First-principles data

Formula	Space group	Method	Computed band gap [eV]	lab value
Mn$_{3}$PtNi$_{2}$	#51	DFT-LDA	0.00	-
BaSr2Nb4O8Te	P21/m	HSE	1.58	-
LaSb$_{3}$S$_{6}$	#11	r²SCAN	1.24	-
YCdIO$_{6}$	#163	HSE	3.41	-
Sc$_{4}$HfNi$_{5}$	#123	HSE	0.00	-
CsCuCdS2	Cmme	HSE	3.23	-
Zr$_{4}$Rh$_{2}$N	#227	r²SCAN	0.00	-
KCu$_{2}$NbSe$_{4}$	#40	HSE	2.21	-
Fr$_{2}$Sn(NH$_{2}$)$_{6}$	#147	HSE	3.68	-
galena (PbS)	Fm-3m	HSE	0.87	band gap = 0.4 eV (298 K)
NaTlFeCl$_{5}$	#15	HSE	2.69	-
SbAs	#160	r2SCAN+D4	0.00	band gap = 0 eV (metallic, no gap)